Reported measurements

[measured] K3GdSi2O7 (P63/mcm, 78 atoms per cell, diffraction): volume of the conventional unit cell = 1230 Å³
[measured] H2C2N3Cl (Pca21, 32 atoms per cell, 296 K, diffraction): volume of the conventional unit cell = 402 Å³
[measured] SmBi2BrO4 (P4/mmm, 8 atoms per cell, diffraction): volume of the conventional unit cell = 140 Å³
[measured] (NH4)2NaAlF6 (cubic elpasolite, Fm-3m, 72 atoms per cell): volume of the conventional unit cell = 580 Å³